Calculated properties

Neutral S_{W} (next to 3 S and 3 Se) in Mo2W2SSe7 [P3m1] (supercell size: 36 atoms) was studied in r2SCAN+D3(BJ), where its computed energy separation between the highest filled and lowest empty states equals 0.000 eV.
Within r2SCAN meta-GGA, Ag7Sb [Pmmn] is found to have a theoretical density of 9.90 g/cm³, a signed distance to the hull of all other phases (positive above) of 29 meV per atom, an E_coh per atom of 2.80 eV/atom and a density of states at the Fermi level of 0.30 per eV per atom.
Within r2SCAN meta-GGA, SnSr3I8 [R-3m] is found to have an ε_inf of 3.97.
Within r2SCAN meta-GGA, TiYNaO4 [Pnma] is found to have a V/N of 11.6 Å3/atom.
Ta2ScC3 [I4/mmm] was studied in DFT (PBEsol), where its theoretical density equals 10.98 g/cm³ and its density of states at the Fermi level equals 0.22 per eV per atom.
MnFe2Pd3 [P4/mmm] (+1.5% shear strain between [001] and [100]) was studied in DFT (PBE), where its computed energy gap equals 0.00 eV.
ordered AlP0.5Sb0.5 [R3m] was studied in PBE0@PBE, where its computed minimum direct band gap equals 1.643 eV.
Within r2SCAN+rVV10, SrMg2N2 [P63/mmc] is found to have an average electron effective mass of 0.24 m₀.
Within r2SCAN+rVV10, BeZn3Te4 [P-43m] is found to have a static dielectric constant ε0 of 9.9.
ferroelectric NaNO2 ([010], [100] shear strain component = +0.75%) was studied in DFT (PBEsol), where its longitudinal sound velocity vl (polycrystalline) equals 4.418 km/s, its transverse acoustic velocity vT in polycrystalline form equals 2.318 km/s and its Debye temperature from elastic wave velocities equals 326.4 K. Experimentally, unstrained NaNO2 (Imm2) has a Debye temperature of 302 K (single crystal, calorimetric, specific heat below about 4 K).
Within DFT (PBE), MoTi2CN2 [P3m1] (cell parameters taken from Ti2HfCN2) is found to have a computed energy gap of 0.00 eV.
Within DFT (PBE), D019 YAl3 [P63/mmc] is found to have a shear modulus μ of 41 GPa and an elastic modulus of 102 GPa.
NiPaSi [P-3m1] was studied in r2SCAN meta-GGA, where its net magnetic moment μ equals 0.00 μ_B/atom.
Within r2SCAN meta-GGA, Al2O3 [Pbcn] is found to have a static dielectric constant ε0 of 11.6. As measured, Al2O3 (phase not stated) has a static permittivity of 9.4 (at 0.1 GHz).
A 2D sheet of WSSe [R3m] (3 monolayers) was studied in PET-OMAD-S+D3(BJ) (machine-learned potential), where its cleavage energy equals 0.97 J/m2.
rutile RuO2 (uniaxial strain ε = +0.5% along [110]) was studied in DFT (PBEsol), where its lattice parameter a equals 4.478 Å, its unit-cell edge length c equals 3.086 Å, its theoretical density equals 7.142 g/cm³, its average nearest-neighbour interatomic distance equals 1.937 Å, its min. O–1NN distance equals 1.933 Å and its d_max from O to its first coordination shell equals 1.975 Å. When unstrained RuO2 (P42/mnm) is measured, a = 4.49, c = 3.106 Å. When unstrained RuO2 (tetragonal, P42/mnm) is measured, the density is 6.97 g/cm³ (relative density).